Ta2FePd in P4/mmm by DFT (r2SCAN) -> shortest Ta–Fe bond length 2.62 angstrom, shortest Ta–Pd bond length 2.87 angstrom
Rb2CaMgSb2 in P-4m2 by DFT (LDA) -> V/N 34.4 Å3/atom
Al4Si3O12 in I-42d by DFT (r2SCAN) -> bulk modulus K 213 GPa
LaYO4 in Cm by MACE-MPA-0 (machine-learned potential) -> isotropic shear modulus μ (Hill approximation) 46.56 GPa, E_Hill 125.5 GPa, Voigt-Reuss-Hill Poisson ratio ν_VRH 0.347, longitudinal acoustic velocity (polycrystalline average) 5.958 km s⁻¹, polycrystalline transverse sound velocity 2.884 km s⁻¹, Debye temperature from elastic wave velocities 396.4 K
NbCuZnGa in Pmmm by DFT (r2SCAN) -> electric field gradient (EFG) V_zz at niobium nuclei 1.49 ×10²¹ V/m², η_Q(Nb) 0.17, Nb quadrupolar coupling magnitude 11.5 MHz, position of the highest-frequency peak in the niobium NQR spectrum 1.92 MHz, electric field gradient (EFG) V_zz at copper nuclei 4.30 ×10²¹ V/m², η_Q(Cu) 0.11
Sc6SbP2Se3 in C2/m by DFT (r2SCAN) -> C_abs/V of a small sphere in water (400–700 nm) 14 μm²/μm³, C_abs/V of a small sphere in water (700–1350 nm) 13 μm²/μm³
Sr2CrRuO6 in C2/m by r2SCAN+U -> V/N 11.8 Å3/atom
YAl in Pm-3m by DFT (PBEsol) -> bulk modulus K 68 GPa
neodymium antimonide (100) on a barium zirconate (100) substrate by r2SCAN+rVV10 with HSE06 band edges (remark: this method failed a lab check: a barrier's change between two metals on one substrate; 4f levels left out) -> n-type Schottky barrier height 0.72 eV, p-type Schottky barrier height 3.96 eV
alpha-Sm in R-3m by DFT (r2SCAN) -> longitudinal velocity of sound 2.95 km s⁻¹, transverse acoustic velocity 1.74 km s⁻¹, Debye temperature (Θ_D) 176 K [experiment: longitudinal speed of sound = 2.875 km/s (293 K), transverse speed of sound = 1.618 km/s (293 K), Debye temperature = 147 K (calorimetric)]
NbCo4Au in F-43m by DFT (r2SCAN) -> shortest Co–Co distance 2.38 angstrom, shortest Co–Au bond length 2.80 angstrom, shortest Nb–Co bond length 2.80 angstrom
GeS2 in R-3m by r2SCAN+rVV10 -> E_form -0.23 eV per atom [experiment: GeS2 (P21/c): formation enthalpy = -125 kJ/mol (at 298 K, by fluorine bomb calorimetry)]
ordered Cd0.25Zn0.75Pt in I4/mmm by DFT (PBEsol) -> average DOS within approximately ±0.2 eV of the Fermi level 0.228 states/eV per atom
CsYbBr3 in Pm-3m by r2SCAN+rVV10 -> computed band gap 0.88 eV
Y3BeCrS7 in P63 by DFT (r2SCAN) -> bulk modulus K 59 GPa
Y2MgZr in P4/mmm by DFT (r2SCAN) -> shear modulus μ 27.9 GPa, E 69.9 GPa, Poisson's ratio ν 0.25, crystallographic density D_x 4.34 g/cm3, bulk modulus under hydrostatic loading 46.9 GPa, universal elastic anisotropy (A_U) 1.4
ML bismuth telluride supported on copper(100) by r2SCAN+rVV10 -> rigid work of separation 1.153 J m-2, vertical distance between the monolayer and the surface 2.302 angstrom, contact work function 4.639 eV, vacuum level change (sheet-covered minus bare surface) -0.304 eV
K3ScPu2S6 in C2/m by r2SCAN+rVV10 -> electron effective mass m_n* (density of states) 18 m_0, effective conduction band density of states (300 K) 1.8e+21 cm⁻³, energy offset of the next same-spin conduction band 0.00 eV, effective hole mass for density of states calculations 23 m_0, effective density of states for holes at T = 300 K 2.7e+21 cm⁻³, ΔE to next VB (same spin) 0.00 eV
TaVMo2 in C2/m by SevenNet-0 (machine-learned potential) -> V/N 16.0 Å3/atom
Pt3B in Imm2 by DFT (r2SCAN) -> worst-axis resistivity scaling figure of merit ρ_0 × λ 11.0 ×10⁻¹⁶ Ω m²
Sc2WRu5Si2 in P4/mbm by DFT (r2SCAN) -> computed band gap 0.00 eV
divanadium carbide/c-BN(110) metal-semiconductor junction by r2SCAN with HSE06 band edges (remark: this method failed its lab check) -> n-type Schottky barrier height 2.60 eV, p-type Schottky barrier height 3.18 eV
K4SnTe2Se2 in Pnma by r2SCAN+rVV10 -> Pugh's ratio B/G 1.87, longitudinal speed of sound 2.75 km s⁻¹, transverse wave speed c_T 1.54 km s⁻¹, mean acoustic wave velocity 1.71 km s⁻¹, Debye temperature (Θ_D) 153 K, minimum lattice contribution to the thermal conductivity 0.29 W/m-K
Fe2Pt7 in Fmmm by hybrid DFT (HSE06) -> magnetic moment 1.13 μB per atom
Rb4CdV5O15Cl in P4 by DFT (r2SCAN) -> hole eff. mass (ab plane) 6.5 m_0, m*_h,∥c 28 m_0
CoRhGe2 in Pmc21 by DFT (r2SCAN) -> elastic constant C11 185 GPa, elastic constant C12 114 GPa, elastic constant C13 120 GPa, elastic constant C22 265 GPa, elastic constant C23 129 GPa, elastic constant C33 297 GPa
Pd5B2(100)/SrAg5(11-21) junction by r2SCAN+rVV10 -> work of interfacial separation 2.56 J m-2, shortest film–substrate distance 2.71 angstrom, Φ(Pd5B2) − Φ(SrAg5) 0.773 eV
Sb2Te(0001)/barium zincate (0001) junction by r2SCAN+rVV10 (remark: this method failed a lab check: work of separation) -> work of interfacial separation 0.75 J m-2
Hf3SiC in Cmcm by DFT (r2SCAN) -> intraband plasma frequency 4.04 eV, RMS Fermi velocity 4.66 ×10⁵ m/s, bulk resistivity × electron mean free path 14.7 ×10⁻¹⁶ Ω m², minimum plasma frequency 3.21 eV, largest principal plasma frequency 5.28 eV, ρ_0λ along the best axis 8.75 ×10⁻¹⁶ Ω m²
La3Pd3Zn in Cmcm by DFT (r2SCAN) -> intraband plasma frequency 2.81 eV, RMS Fermi velocity 3.16 ×10⁵ m/s, bulk resistivity × electron mean free path 21.7 ×10⁻¹⁶ Ω m², minimum plasma frequency 2.21 eV, largest principal plasma frequency 3.67 eV, ρ_0λ along the best axis 13.9 ×10⁻¹⁶ Ω m²
Mg6FeO8 in Fm-3m by r2SCAN+U shifted to the HSE06 gap -> energy at which direct absorption first reaches 10 per micrometre 4.46 eV, α_dir(589 nm) 0.00 per μm, ideal PCE at 0.5 μm absorber thickness (direct transitions only) 0.3 %
BBr3 in P63/m by DFT (r2SCAN) -> E_g (r2SCAN, no SOC) 4.03 eV